{"compound": "B1 MgS", "system": "at 5 GPa", "method": "HSE06@PBE", "calculated E_g^dir [eV]": 5.471}
{"compound": "orthorhombic AsGa6P2Sb3", "space_group": "Pmm2", "method": "PBE+D4", "calculated E_g^dir [eV]": 0.146}
{"compound": "rhombohedral GaInO3", "space_group": "R32", "method": "rSCAN", "calculated E_g^dir [eV]": 2.436, "experiment": "GaInO3 (β-Ga2O3 type, C2/m): band gap = 3.3 eV (approximate)"}
{"compound": "tetragonal CsNaS", "space_group": "P4/nmm", "system": "at 1 GPa", "method": "HSE06@PBE", "calculated E_g^dir [eV]": 3.805}
{"compound": "antifluorite ORb2", "space_group": "Fm-3m", "method": "PBE+SOC", "calculated E_g^dir [eV]": 2.398}
{"compound": "Ruddlesden-Popper O4Sr2Ti", "system": "-1.5% uniaxial strain along [001]", "method": "PBE0", "calculated E_g^dir [eV]": 4.401}
{"compound": "half-Heusler NiSnTi", "space_group": "F-43m", "method": "GW (G0W0 from PBEsol)", "calculated E_g^dir [eV]": 1.645}
{"compound": "tetragonal PS4Sb", "space_group": "I-4", "method": "HSE06@PBE", "calculated E_g^dir [eV]": 1.454}
{"compound": "orthorhombic GaN3ScY", "space_group": "Imm2", "method": "WC", "calculated E_g^dir [eV]": 1.546}
{"compound": "rhombohedral C4Fe3Ru", "space_group": "R3", "system": "+3.38% shear strain between [11-20] and [1-100]", "method": "GW (G0W0 from PBE)", "calculated E_g^dir [eV]": 0.458}
{"compound": "alpha-cristobalite GeO2", "space_group": "P41212", "system": "(001) surface, 18.0 Å film", "method": "r2SCAN", "calculated E_g^dir [eV]": 2.787, "experiment": "bulk GeO2 (rutile, P42/mnm): band gap = 4.68 eV"}
{"compound": "trigonal AlGaN2", "space_group": "P3m1", "system": "-1% biaxial strain in the (11-20) plane", "method": "PBE+D3", "calculated E_g^dir [eV]": 2.874}
{"compound": "CdTe", "system": "-1% uniaxial strain along [111]", "method": "GW (G0W0 from PBE)", "calculated E_g^dir [eV]": 1.353, "experiment": "unstrained CdTe (sphalerite, F-43m): band gap = 1.5 eV (at Γ)"}
{"compound": "ScInN2", "space_group": "P3m1", "system": "+3.6% biaxial strain in the (0001) plane", "method": "HSE06", "calculated E_g^dir [eV]": 1.906}
{"compound": "3R-CuInO2", "system": "at 6 GPa", "method": "PBE", "calculated E_g^dir [eV]": 0.757}
{"compound": "cubic antiperovskite NSbSr3", "system": "+2.4% biaxial strain in the (111) plane", "method": "HSE06", "calculated E_g^dir [eV]": 0.931, "experiment": "unstrained NSbSr3 (Pm-3m): band gap = 1.15 eV (powder, diffuse reflectance)"}
{"compound": "cinnabar-type HgSe", "system": "+3% biaxial strain in the (10-10) plane", "method": "GW (G0W0 from PBE)", "calculated E_g^dir [eV]": 1.188, "experiment": "unstrained HgSe (F-43m): band gap = 0.0 eV (zero-gap material)"}
{"compound": "monoclinic HORb", "space_group": "P21/m", "method": "PBE+D3(BJ)", "calculated E_g^dir [eV]": 3.291}
{"compound": "cubic CdSe", "space_group": "F-43m", "system": "at 1.5 GPa", "method": "HSE06", "calculated E_g^dir [eV]": 1.304, "experiment": "CdSe (sphalerite, F-43m) at ambient pressure: band gap = 1.7 eV (300 K, direct)"}
{"compound": "cubic HfO3Sr", "space_group": "Pm-3m", "system": "-1.6% uniaxial strain along [110]", "method": "HSE06@PBE", "calculated E_g^dir [eV]": 5.707, "experiment": "HfO3Sr (Pnma): band gap = 6.1 eV (film, spectroscopic ellipsometry)"}
{"compound": "monoclinic BaS2Sn", "space_group": "P21/c", "system": "-1% uniaxial strain along [010]", "method": "PBEsol", "calculated E_g^dir [eV]": 1.725, "experiment": "unstrained BaS2Sn (monoclinic, P21/c): band gap = 2.4 eV"}
{"compound": "GaLiSe2", "system": "(11-20)-cut slab, about 8 Å thick (on the ordered crystal's own axes)", "method": "HSE06", "calculated E_g^dir [eV]": 2.282}
{"compound": "ZrPtGe", "space_group": "F-43m", "system": "-1% uniaxial strain along [110]", "method": "PBEsol", "calculated E_g^dir [eV]": 1.791}
{"compound": "monoclinic B4In3P7", "space_group": "Cm", "system": "at 2 GPa", "method": "r2SCANh", "remark": "doubtful", "calculated E_g^dir [eV]": 0.835}
{"compound": "rhombohedral Br2CsK", "space_group": "R-3m", "method": "HSE06", "calculated E_g^dir [eV]": 5.266}
{"compound": "trigonal Al3As4Ga", "space_group": "P3m1", "method": "GW (G0W0 from PBEsol)", "calculated E_g^dir [eV]": 1.875, "experiment": "Ga0.25Al0.75As (alloy, F-43m): smallest direct gap = 2.42 eV (300 K, Schottky barrier photoresponse)"}
{"compound": "half-Heusler LiMgP", "system": "+1% uniaxial strain along [110], other dimensions held", "method": "HSE06@PBE", "calculated E_g^dir [eV]": 3.267}
{"compound": "TiO2(B)", "space_group": "C2/m", "method": "PBEsol", "calculated E_g^dir [eV]": 2.990, "experiment": "TiO2 (anatase, I41/amd): smallest direct gap = 3.5 eV"}
{"compound": "monoclinic Nb2O5", "space_group": "P2/m", "system": "-3% uniaxial strain along [010]", "method": "HSE06@PBE", "calculated E_g^dir [eV]": 4.437, "experiment": "unstrained Nb2O5 (orthorhombic T-phase, Pbam): band gap = 3.42 eV (powder, UV-vis spectroscopy)"}
{"compound": "cubic ClTl", "space_group": "Fm-3m", "method": "HSE06@PBE", "calculated E_g^dir [eV]": 3.113, "experiment": "ClTl (Pm-3m): smallest direct gap = 3.42 eV"}
{"compound": "cubic GaN4Sc3", "space_group": "P-43m", "method": "r2SCANh", "calculated E_g^dir [eV]": 3.116}
{"compound": "VFeSb", "space_group": "F-43m", "system": "at 4 GPa", "method": "GW (G0W0 from PBE)", "calculated E_g^dir [eV]": 1.010}